V<sub>2</sub>C [P-3m1, No. 164]
functional: DFT (r2SCAN)
lowest zone-centre optic mode frequency (negative when imaginary): 221.5 cm⁻¹

S1 Se1 Te2 Zn4 [P3m1]
functional: MACE-MPA-0 (machine-learned potential)
lowest zone-centre optic mode frequency (negative when imaginary): 31.92 cm⁻¹

HfTiVN<sub>3</sub> [P3m1, No. 156]
functional: PET-OMat-S (machine-learned potential)
lowest zone-centre optic mode frequency (negative when imaginary): 120.5 cm⁻¹

GaAl<sub>2</sub>P<sub>3</sub> [P3m1, No. 156], -3.6% biaxial strain parallel to (0001)
functional: DFT-PBEsol
lowest zone-centre optic mode frequency (negative when imaginary): 78.09 cm⁻¹
orientation-averaged phonon thermal conductivity at room temperature: 43.44 W/m-K
phonon thermal conductivity perpendicular to the c-axis at room temperature: 48.03 W/m-K
κ<sub>ph</sub> ∥ c at room temperature: 34.25 W/m-K
directionally averaged lattice thermal conductivity at room temperature without isotope scattering: 44.58 W/m-K

Ni5Al3 [Cmmm], +1% biaxial strain in the (100) plane
functional: EAM (force field)
lowest zone-centre optic mode frequency (negative when imaginary): 94.79 cm⁻¹

RbLiWO<sub>4</sub> [I-4, No. 82], under uniaxial strain of -1.2% in the [001] direction
functional: DFT (r2SCAN)
lowest zone-centre optic mode frequency (negative when imaginary): 77.57 cm⁻¹

MgRuIrGe [F-43m, No. 216]
functional: DFT-PBEsol
lowest zone-centre optic mode frequency (negative when imaginary): 153.3 cm⁻¹
electron-phonon coupling strength λ: 0.145
electron mean free path at room temperature: 25.84 nm

NiCuSb<sub>2</sub> [P-3m1, No. 164]
functional: hybrid DFT (HSE06)
lowest zone-centre optic mode frequency (negative when imaginary): 110.3 cm⁻¹

AgInSnTe<sub>4</sub> [I-4, No. 82]
functional: MACE-MPA-0 (machine-learned potential)
lowest zone-centre optic mode frequency (negative when imaginary): 35.77 cm⁻¹

Sn6Si3Ge [R3m], +0.5% uniaxial strain along [11-20]
functional: MACE-MPA-0 (machine-learned potential)
lowest zone-centre optic mode frequency (negative when imaginary): 25.55 cm⁻¹

MoB2 [Pmmn]
functional: hybrid DFT (HSE06)
lowest zone-centre optic mode frequency (negative when imaginary): 239.9 cm⁻¹

HfV<sub>3</sub>C<sub>2</sub>N<sub>2</sub> [Pmmm, No. 47]
functional: DFT-PBEsol
lowest zone-centre optic mode frequency (negative when imaginary): 110.8 cm⁻¹

Cu<sub>2</sub>ZnSnO<sub>4</sub> [C2/m, No. 12]
functional: DFT (r2SCAN)
lowest zone-centre optic mode frequency (negative when imaginary): 83.22 cm⁻¹

VPd<sub>2</sub>Au [P4/mmm, No. 123], under uniaxial strain of +0.75% in the [100] direction
functional: DFT (r2SCAN)
lowest zone-centre optic mode frequency (negative when imaginary): 70.51 cm⁻¹

Ba<sub>2</sub>CrTaSO<sub>5</sub> [I4mm, No. 107]
functional: DFT-PBEsol
remark: not the ground state
lowest zone-centre optic mode frequency (negative when imaginary): 41.75 cm⁻¹

L12 MnPd3 [Pm-3m]
functional: PET-OMat-S (machine-learned potential)
lowest zone-centre optic mode frequency (negative when imaginary): 133.3 cm⁻¹

Bi2WO6 [Aea2]
functional: DFT (r2SCAN)
lowest zone-centre optic mode frequency (negative when imaginary): -35.08 cm⁻¹
orientationally averaged electronic relative permittivity ε<sub>r</sub>,∞: 5.659
static refractive index n(0) averaged over directions: 2.379

ZrSn<sub>5</sub>O<sub>3</sub> [P31m, No. 157]
functional: PET-OMat-S (machine-learned potential)
lowest zone-centre optic mode frequency (negative when imaginary): -31.12 cm⁻¹

AgAl<sub>3</sub>As<sub>2</sub>Te<sub>2</sub> [P-4m2, No. 115], +1.6% biaxial strain parallel to (100)
functional: DFT-PBEsol
lowest zone-centre optic mode frequency (negative when imaginary): 33.12 cm⁻¹

CaAg<sub>2</sub>Se<sub>2</sub> [P-3m1, No. 164]
functional: DFT-PBEsol
lowest zone-centre optic mode frequency (negative when imaginary): 65.15 cm⁻¹

PdTl<sub>2</sub>F<sub>6</sub> [Fm-3m, No. 225], under uniaxial strain of -0.75% in the [110] direction
functional: DFT-PBEsol
lowest zone-centre optic mode frequency (negative when imaginary): 38.91 cm⁻¹
orientationally averaged electronic relative permittivity ε<sub>r</sub>,∞: 3.141
static refractive index n(0) averaged over directions: 1.772

CaHfN2 [R-3m]
functional: DFT-PBEsol
lowest zone-centre optic mode frequency (negative when imaginary): 144.1 cm⁻¹

MgAu2ZnSn [P3m1]
functional: DFT (r2SCAN)
lowest zone-centre optic mode frequency (negative when imaginary): 33.29 cm⁻¹

CoCu<sub>2</sub>Al<sub>4</sub> [C2/m, No. 12]
functional: MACE-MPA-0 (machine-learned potential)
lowest zone-centre optic mode frequency (negative when imaginary): 79.76 cm⁻¹

ordered Hf<sub>0.75</sub>Ti<sub>0.25</sub>O<sub>2</sub> [C2/m, No. 12], -1.6% biaxial strain parallel to (001)
functional: DFT (r2SCAN)
lowest zone-centre optic mode frequency (negative when imaginary): 75.02 cm⁻¹
orientationally averaged electronic relative permittivity ε<sub>r</sub>,∞: 4.941
static refractive index n(0) averaged over directions: 2.223

CaSnAs<sub>2</sub>O<sub>8</sub> [C2/m, No. 12], in the unit cell of CaSnP<sub>2</sub>O<sub>8</sub>
functional: DFT (r2SCAN)
lowest zone-centre optic mode frequency (negative when imaginary): -83.18 cm⁻¹

WAs<sub>2</sub> [C2/m, No. 12], -1% biaxial strain parallel to (001)
functional: DFT-PBEsol
lowest zone-centre optic mode frequency (negative when imaginary): 121.5 cm⁻¹

In4PAs3 [P3m1]
functional: GFN1-xTB (tight binding)
lowest zone-centre optic mode frequency (negative when imaginary): 17.94 cm⁻¹

GaAl2N3 [Imm2], -0.75% uniaxial strain along [001]
functional: DFT-PBEsol
lowest zone-centre optic mode frequency (negative when imaginary): 212.8 cm⁻¹
orientationally averaged electronic relative permittivity ε<sub>r</sub>,∞: 4.981
static refractive index n(0) averaged over directions: 2.232
experiment: GaAl2N3 (alloy, P63mc): refractive index 2.174 (film, in the basal plane, prism coupling at 632.8 nm)

Ni<sub>2</sub>AgIn [P4/mmm, No. 123]
functional: DFT (r2SCAN)
lowest zone-centre optic mode frequency (negative when imaginary): 100.5 cm⁻¹

RuCu<sub>2</sub>Al [F-43m, No. 216]
functional: HSEsol
lowest zone-centre optic mode frequency (negative when imaginary): 181.0 cm⁻¹

HgCd<sub>2</sub>SSe<sub>2</sub> [P3m1, No. 156]
functional: Stillinger-Weber (force field)
lowest zone-centre optic mode frequency (negative when imaginary): 49.80 cm⁻¹